Calculated properties

r²SCAN predicts that orthorhombic FrBi2F7 in Cmmm, no. 65 has a ΔEf of -2.68 eV/atom.

PET-OMat-S (machine-learned potential) gives rhombohedral ordered CdS0.25Se0.75 in R3m, no. 160 ((0001) in-plane biaxial strain of -1%) (remark: without LO-TO splitting) a highest Γ-point phonon frequency of 260 cm⁻¹.

r²SCAN gives orthorhombic LaRhIrAl5 in Imm2, no. 44 an EFG Vzz (La) of 16.2 ×10²¹ V/m², an EFG asymmetry (La) of 0.22, a La quadrupolar coupling constant CQ (absolute value) of 80.7 MHz, a highest-frequency La NQR line of 17.2 MHz and an EFG Vzz (Rh) of 1.30 ×10²¹ V/m².

r²SCAN gives tetragonal Pt2AuB2 in I4/mmm, no. 139 an Im ε_inter at ħω = 3 eV of 19 and an Im ε_inter at ħω = 5 eV of 11.

PBEsol+DMFT predicts that tetragonal CaCoAlSi2 in I-4m2, no. 119 has a largest long-lived d-shell local moment in the paramagnetic state of 0.251 μ_B, a largest equal-time local magnetic moment of any d shell of 1.370 μ_B and a quasiparticle mass enhancement factor m*/mb of 1.334.

HSE06 gives rhombohedral PdPt3Se8 in R-3m, no. 166 a calculated minimum direct band gap of 0.73 eV, a calculated band gap including spin-orbit coupling of 0.07 eV and a calculated smallest same-k valence-to-conduction gap with SOC of 0.66 eV.

optB88-vdW gives rhodochrosite (manganous carbonate) a bulk modulus K of 106 GPa. In experiments on it, the bulk modulus is 107 GPa (calcite structure, powder, 300 K, high-pressure energy-dispersive XRD).

M08-HX predicts that orthorhombic In6AlGaSb8 in Amm2, no. 38 has a calculated E_gap of 2.91 eV.

r²SCAN predicts that amorphous Al0.36Si0.28Ti0.22Y0.14O1.75 (remark: a learned potential made the glass) has a static relative permittivity εr of 10.635.

HSE06 gives Pb7Sn3 in C2/m (-2% biaxial strain in the (001) plane) a calculated E_gap of 0.00 eV.

r²SCAN predicts that Rb3BiO3 in P213 has a bulk modulus K of 19 GPa.

r²SCAN+rVV10 predicts that triclinic C28H32CdN2O4P2S4 in P-1, no. 2 has a B/G of 2.17, a longitudinal speed of sound of 3.28 km s⁻¹, a speed of sound (transverse waves) of 1.75 km s⁻¹, a mean sound velocity vm of 1.96 km s⁻¹, a Debye temperature of 265 K and a theoretical minimum κL of 0.78 W/(m·K).

r²SCAN gives hexagonal LaHfAu2Ga2 in P-6m2, no. 187 a n(Au 5d) per atom summed over filled states of 9.5, an occupied Au 5d band center relative to the Fermi level of -5.41 eV, a n(Ga 4s) per atom summed over filled states of 1.2, an occupied Ga 4s band center relative to the Fermi level of -6.80 eV, a n(Ga 4p) per atom summed over filled states of 2.5 and an occupied Ga 4p band center relative to the Fermi level of -2.85 eV.

r²SCAN+U gives BaFe2(PO4)2 in P1 a distance between the nearest phosphorus and oxygen atoms of 1.51 Å, a distance between the nearest iron and oxygen atoms of 2.06 Å and a distance between the nearest barium and oxygen atoms of 2.86 Å.

HSE06 gives monoclinic Na3Tm2BiSe6 in C2/m, no. 12 (remark: 4f levels left out) a calculated E_gap of 3.26 eV.

r²SCAN+rVV10 gives the (110) surface of pyrite-type MgTe2 in Pa-3 (ending in Te over Mg2Te2) a shift of the outer Te atoms toward the vacuum, relative to the slab midplane of 0.11 Å.

r²SCAN+U+rVV10 gives MnC2O4·2H2O in C2/c a second-order elastic constant C44 of 7.6 GPa, a second-order elastic constant C55 of 9.5 GPa, a second-order elastic constant C66 of 5.8 GPa, a second-order elastic constant C15 of -0.2 GPa, a second-order elastic constant C25 of 0.6 GPa and a second-order elastic constant C35 of 4.9 GPa.

r²SCAN with HSE06 band edges predicts that a C dopant on an O site in cristobalite-type boron orthophosphate has a no. of unpaired electrons for defect charge +2 of 0.00, a no. of unpaired electrons for defect charge +1 of 1, a no. of unpaired electrons for defect charge 0 of 2, a no. of unpaired electrons for defect charge -1 of 1 and a no. of unpaired electrons for defect charge -2 of 0.00.

r²SCAN gives RuAs12O20 in I23 a magnetic moment of 0.00 μB/atom.

HSE06 predicts that monoclinic CaLaFeCrO6 in Pc, no. 7 has a largest unsigned sphere-projected magnetic moment among iron sites of 3.98 μ_B and a largest unsigned sphere-projected magnetic moment among chromium sites of 1.67 μ_B.

r²SCAN predicts that hexagonal YCr6P4 in P-6m2, no. 187 has a calculated E_gap of 0.00 eV.

r²SCAN+rVV10 predicts that Sc3SbTe2 in Immm has an Im ε_inter at ħω = 3 eV of 9.0 and an Im ε_inter at ħω = 5 eV of 7.5.

PBEsol+DMFT predicts that trigonal Ta2NbS6 in P-31m, no. 162 has a largest long-lived d-shell local moment in the paramagnetic state of 0.208 μ_B, a largest equal-time local magnetic moment of any d shell of 1.691 μ_B and a quasiparticle mass enhancement factor m*/mb of 1.068.

r²SCAN gives InP3O9 in Cc (at 600 K) a phonon thermal conductivity along the a axis of 1.2 W/(m·K), a κL,b of 1.2 W/(m·K) and a lattice thermal conductivity κl in the c direction of 1.3 W/(m·K).

HSE06 predicts that substitutional Sn in alpha-wolfram (1/54 substitution) (remark: doubtful) has a D(E) averaged from about 0.4 eV below to about 0.4 eV above EF of 0.356 states/eV per atom.

r²SCAN with spin–orbit coupling predicts that electrons in hexagonal potassium dimesoperiodate in P6_3/mmc, no. 194 has a highest power factor normalised by the relaxation time at 300 K of 3.4 ×10¹⁰ W/(m K² s), a highest power factor normalised by the relaxation time at 600 K of 7.8 ×10¹⁰ W/(m K² s) and a highest power factor normalised by the relaxation time at 900 K of 12 ×10¹⁰ W/(m K² s).

r²SCAN gives monoclinic Nb2Te3 in P2_1/m, no. 11 an unscreened intraband plasma energy of 1.52 eV, a minimum unscreened plasma energy over polarizations of 1.00 eV, a first (lowest) plasmon energy of 19.60 eV, a solar absorptivity of the opaque material of 57 %, a luminous transmittance of a 10 nm thick film of 32 % and a width of the energy range where the principal components of Re ε differ in sign of 0.00 eV.

r²SCAN predicts that monoclinic NiZnBi in P2_1/m, no. 11 has a real part of the dielectric function at 633 nm of -9.1 and an imaginary dielectric function ε2(633 nm) of 23.

HISS+SOC gives monoclinic YScC in P2/m, no. 10 ([010] axis strained by +2.4%, remaining dimensions unchanged) a calculated E_gap of 0.00 eV.

r²SCAN gives orthorhombic BaZnOSe in Cmcm, no. 63 a highest polar LO phonon frequency of 625 cm⁻¹.

r²SCAN predicts that tetragonal LaFeGeH in P4/nmm, no. 129 has a calculated E_gap of 0.00 eV.

r²SCAN+rVV10 predicts that La2PS in R-3m has an EFG Vzz (S) of -0.64 ×10²¹ V/m², an EFG asymmetry (S) of 0.00, a S quadrupolar coupling constant CQ (absolute value) of 1.08 MHz and a highest-frequency S NQR line of 0.539 MHz.